First-principles data

r²SCAN predicts that MgNb2O6 (P21/c) (at 600 K) has a median phonon MFP for thermal transport of 10 nm, a median speed of heat-carrying phonons of 3.2 km/s and a median phonon scattering time for heat-carrying modes of 2.5 ps.

r²SCAN predicts that monoclinic Ca$_4$PdGe (C2/c) has an atomic volume of 29.4 Å³ per atom.

r²SCAN gives monoclinic KAgZrSeS$_2$ (P2$_1$/m) (temp. 300 K) a lattice contribution to the thermal conductivity parallel to a of 0.67 W/(m·K), a b-axis lattice thermal conductivity of 1.6 W/(m·K) and a lattice thermal conductivity along [001] of 0.84 W/(m·K).

r²SCAN + SOC predicts that tetragonal Pb$_2$RuO$_5$ (I4mm) has a spin splitting of the valence band of 65 meV, a linear-in-k valence-band spin-splitting parameter of 0.30 eV Å and a conduction-band spin splitting of 73 meV.

r²SCAN+rVV10 gives monoclinic tetrachlorotitanium (P2$_1$/c) a C11 of 15.5 GPa, a C12 of 4.7 GPa, a C13 of 4.3 GPa, a C22 of 15.3 GPa, a C23 of 5.3 GPa and a C33 of 14.9 GPa.

PET-OMat-S (machine-learned potential) gives orthorhombic NiAgSn$_8$ (C222) a B$_0$ of 45 GPa.

r²SCAN+rVV10 predicts that a film of ZrNi$_3$ (10$\bar{1}$0) on MgMoO$_4$ (110) has a shortest interatomic distance across the interface of 1.92 Å and an interface dipole potential of 0.09 eV.

r²SCAN predicts that hexagonal NbRhGe (P$\bar{6}$m2) has a N(E$_F$) of 0.28 per eV per atom.

r²SCAN predicts that neutral V$_{Mo}$ in orthorhombic MoCoB (Pnma) (at the Mo-rich extreme) has a formation energy of the unrelaxed defect of 4.28 eV.

PBEsol gives orthorhombic ordered GaP$_{0.5}$As$_{0.5}$ (Pmc2$_1$) (remark: doubtful) a ⟨ε$_∞$⟩ of 11.57 and a long-wavelength refractive index n$_∞$ averaged over polarisation directions of 3.402.

r²SCAN gives trigonal NaV$_3$N$_4$ (P$\bar{3}$m1) a maximum local magnetic moment of 0.92 μ_B, a saturation magnetisation μ_0M_s of 0.00 T, a spin polarization ratio at the Fermi energy (absolute value) of 0.00 % and an E(lowest non-FM order) − E(FM) of -50 meV per magnetic atom.

Experiment gives DyRuAsO (Pmmn) an ordered moment of 7.6 μB (for Dy, give or take 0.1, at 1.5 K, by neutron diffraction, on a polycrystal). LDA+U predicts that tetragonal DyRuAsO (P4/nmm) has a N(E) within ~0.2 eV of E$_F$ of 0.253 states/eV per atom, a spin polarization near E$_F$ of 0.19 % and a maximum atom-resolved spin moment of 4.927 μ_B.